DFT results

When Sc3Cu2Zn3 (P-62m) is calculated with HSE12s, the calculated Eg is 0.0 eV.

When ScInN2 (C2/m) (+2.4% uniaxial strain along [001]) is calculated with GGA-PBEsol, the calculated Eg is 1.4 eV.

When Sc3AsS2 (Immm) is calculated with HSE06, the calculated Eg is 0.0 eV.

We ran r²SCAN+rVV10 on SnRbCsSe3 (C2/m) and found that its calculated Eg is 2.1 eV.

We ran WC on MgPbCdO2ICl (Cm) and found that its calculated Eg is 2.6 eV.

We ran revTPSS on WC-type MoN (P-6m2) (+2.4% shear strain between [11-20] and [0001]) and found that its calculated Eg is 0.0 eV. When unstrained MoN (P63mc) is measured, the band gap is 0 eV (a metal, no gap).

We ran HSE06 on PdTiTe4 (P-3m1) and found that its calculated Eg is 0.0 eV.

When ZrOHBr (R3m) is calculated with evGW@r²SCAN, the calculated Eg is 5.3 eV.

When Ag2PoS3 (Cc) is calculated with r²SCAN, the calculated Eg is 1.1 eV.

We ran HSE06 on MnLaBaF7 (P21/c) and found that its calculated Eg is 6.2 eV.

We ran HSE06 on PtCu5TaTi (Pmm2) (-3.6% biaxial strain in the (001) plane) and found that its calculated Eg is 0.0 eV.

We ran HSE06 on Y4Sb3S (Pmm2) (on the lattice of Y4Sb3Se) and found that its calculated Eg is 0.0 eV.

We ran r²SCAN on InAuS (P21/c) and found that its calculated Eg is 1.1 eV.

We ran HSE06 on PbCd2SeS2 (Cm) and found that its calculated Eg is 2.6 eV.

When In2Mg2O5 (R3m) is calculated with LDA, the calculated Eg is 1.3 eV.

We ran HSE06 on BaBi6O4(PO4)4 (P-1) and found that its calculated Eg is 4.9 eV.